Simulation summary

BiTbSe₃ [R3m, No. 160]
functional: HSE06 hybrid DFT
remark: 4f levels left out
theoretical smallest direct gap: 1.58 eV

GaZnAu₅ [Cmcm, No. 63]
functional: r2SCAN meta-GGA
minimum Au–Ga interatomic distance: 2.47 Å
minimum Au–Zn interatomic distance: 2.70 Å

Ba2SrIr [Immm]
functional: r2SCAN+rVV10
bulk elastic modulus: 15 GPa

MnWB [Pnma, No. 62]
functional: r2SCAN meta-GGA
remark: metallic, and in good metals electrons carry most of the heat
B/G: 1.51
speed of sound (longitudinal): 6.67 km/s
transverse sound velocity: 3.96 km/s
vm: 4.38 km/s
Debye temperature θD: 593 K
minimum lattice thermal conductivity κ_min: 1.7 W/m·K

Pd₂Ni₃V [Cmmm, No. 65]
functional: r2SCAN meta-GGA
mean sphere-integrated spin moment per V atom: 0.15 μ_B

Pm₂LaCs₃Te₆ [C2/m, No. 12]
functional: r2SCAN+rVV10
hole effective mass along [100]: 0.47 mₑ
hole effective mass along b: 0.47 mₑ
out-of-plane hole effective mass (⊥ ab): 2.7 mₑ

AgPt₃Ca₆ [P2₁/m, No. 11]
functional: r2SCAN meta-GGA
ρλ figure of merit along the worst transport axis: 51.2 ×10⁻¹⁶ Ω m²

Imma Zn2SnO4(001) [spinel (100)] on P-4m2 AlInP2(100) [zincblende (110)]
functional: r2SCAN+rVV10 with HSE06 band edges
valence band offset of Zn₂SnO₄ with respect to AlInP₂: -2.13 eV
conduction band offset of Zn₂SnO₄ with respect to AlInP₂: -1.50 eV

HoBaIO₆ [P312, No. 149]
functional: r2SCAN meta-GGA
minimum I–O interatomic distance: 1.89 Å
minimum Ho–O interatomic distance: 2.25 Å
minimum Ba–O interatomic distance: 2.72 Å

LiCo2O4 [P2/m]
functional: r2SCAN+U
ΔE_hull: 49 meV per atom
mass per unit volume: 4.83 g/cm^3

GaAlSc₂N₄ [Pm, No. 6], 1/1 superlattice
functional: HSE06+BSE
median optical excitation energy: 6.288 eV

m-zirconium dioxide, La-F pair (La_Zr–Fᵢ)
functional: HSE06 hybrid DFT
remark: the host may rearrange around La_Zr–F_i(0); the host may rearrange around F_i(0); F_i can rearrange into a lower defect
complex binding energy ((La_Zr-Fᵢ)[0] from La_Zr[0] + Fᵢ[0], energy cost of separating the pair): 2.43 eV

Be₃ZnTe₄ [I4̄2m, No. 121]
functional: HSE06 hybrid DFT
theoretical Eg: 2.72 eV

Ti3S3Se2Te [P3m1]
functional: GFN1-xTB (tight binding)
remark: doubtful: it relaxed to a cell whose proportions differ from the given one's by over 8%
volume: 17.9 Å³/atom

alpha-gallium(III) oxide, (101̄0) plane strained biaxially by -3.6%
functional: r2SCAN meta-GGA
wavenumber of the lowest-lying optical phonon at the Brillouin zone centre (negative if imaginary): 163.6 cm⁻¹
average high-frequency dielectric constant: 3.936
zero-frequency electronic refractive index (directional average): 1.984
experiment: Ga2O3 (R-3c): refractive index 2.01 (film, 269 nm, at 633 nm, spectroscopic ellipsometry); unstrained Ga2O3 (α, corundum, R-3c): electronic permittivity 3.69

Rb₂CaC₂O₆ [R3̄m, No. 166]
functional: HSE06 hybrid DFT
theoretical smallest direct gap: 6.38 eV
theoretical band gap with SOC: 6.38 eV

Rh₂SmB₂C [I4/mmm, No. 139]
functional: r2SCAN meta-GGA
mean atoms-in-molecules (AIM) charge on Sm: 1.79 e
mean atoms-in-molecules (AIM) charge on Rh: -0.48 e
mean atoms-in-molecules (AIM) charge on B: 0.76 e
mean atoms-in-molecules (AIM) charge on C: -2.36 e

AuIrV₅Nb [Pmm2, No. 25]
functional: DFT (PBEsol)
bulk elastic modulus: 229 GPa

Hf2Si [P-62m]
functional: DFT-LDA
E_form: -0.72 eV per atom
experiment: Hf2Si (I4/mcm): formation enthalpy -188.3 kJ/mol

SrMgIn2Al [I-4m2]
functional: DFT (PBEsol)
bulk elastic modulus: 45 GPa

CuPN₂ [I4̄2d, No. 122]
functional: HSE06 hybrid DFT
theoretical Eg: 3.29 eV

TaHf₅N₆ [C2/m, No. 12]
functional: r2SCAN meta-GGA
reflectance at 450 nm: 81 %
reflectance at 550 nm: 88 %
reflectance at 633 nm: 90 %
reflectance at 650 nm: 91 %

Li₆AsP [P6̄m2, No. 187]
functional: DFT-LDA
theoretical direct gap Eg,dir: 2.100 eV

AlGd [Cmcm, No. 63]
functional: r2SCAN meta-GGA
average QTAIM atomic volume of Gd: 21.5 Å³
average QTAIM atomic volume of Al: 26.3 Å³